ScMg3Pd3 [R3m] was studied in DFT (r2SCAN), where its average Bader charge of Sc equals 1.52 e, its average Bader charge of Mg equals 1.52 e and its average Bader charge of Pd equals -2.03 e.
Within DFT (r2SCAN), Mg14Rh6IrCu21 [R-3] is found to have a crystal density of 6.80 g/cm3, a formation energy with respect to competing phases of 12 meV atom⁻¹, a cohesive energy (E_coh) of 3.68 eV per atom and a density of states at the Fermi level of 0.41 per eV per atom.
CaNiIn6 [P4/mmm] was studied in DFT (r2SCAN), where its density of states at the Fermi level equals 0.32 per eV per atom.
TiGeTe6 [C2/m] was studied in r2SCAN+rVV10 and r2SCAN, where its αe equals 0.345, its polaron binding energy E_pol (electron) equals 4.6 meV, its e⁻ polaron eff. mass equals 0.26 m_e and its mean LO phonon frequency ωLO equals 13 meV.
GaSn2Bi [R3m] was studied in r2SCAN+rVV10, where its density of states at the Fermi level equals 0.43 per eV per atom.
Within DFT (r2SCAN), K3Mo10O30 [C2/m] is found to have an atomic volume of 14.2 A^3/atom. Measurements on it find a volume of 14.08 Å³/atom (diffraction).
Pt4Au [C2/m] was studied in vdW-DF3-opt1, where its near-Fermi-level density of states (DOS, window half-width ≈ 0.2 eV) equals 1.450 states/eV per atom.
A Si substitutional on Ga in wurtz-stannite AgCd2GaS4 was studied in r2SCAN with HSE06 band edges (remark: further charges may be stable), where its (+/0) donor level above the valence band equals 2.19 eV and its (+/0) donor level below the conduction band equals 0.03 eV.
TlCl(110)/ZnTe(110) was studied in r2SCAN+rVV10, where its work of separation equals 0.29 J m-2, its shortest interatomic distance across the interface equals 2.34 Å and its interface dipole equals -0.40 eV.
HoMn2Si2 [I4/mmm] was studied in DFT (r2SCAN), where its nearest-neighbour Mn–Si distance equals 2.38 Å and its nearest-neighbour Ho–Si distance equals 2.99 Å.
Within mBEEF, the (11-20) surface of MgPbSe2 [R3m] (10.0 Å film) (remark: doubtful: it includes the strain energy of another functional's geometry) is found to have a specific surface energy of 0.24 J m-2.
A Sr substitutional on Ag in AgAlTeSe [I212121] was studied in hybrid DFT (HSE06), where its (+/0) donor level above the valence band equals 2.04 eV and its (+/0) donor level below the conduction band equals 0.03 eV.
ScNbPd2Sn2 [Pmn21] was studied in hybrid DFT (HSE06), where its computed bandgap energy equals 0.57 eV.
Within r2SCAN+rVV10, Al(111)/CdAs2O6(10-12) (remark: this method failed a lab check: work of separation) is found to have a work of separation of 2.46 J m-2.
The P self-interstitial in chalcopyrite BeSnP2 (growth conditions giving the lowest defect formation energy) was studied in r2SCAN with HSE06 band edges, where its defect formation energy at mid-gap equals 3.06 eV.
Within DFT (r2SCAN), Sc6Rh5Au [Cmmm] is found to have an atomic volume of 17.0 A^3/atom.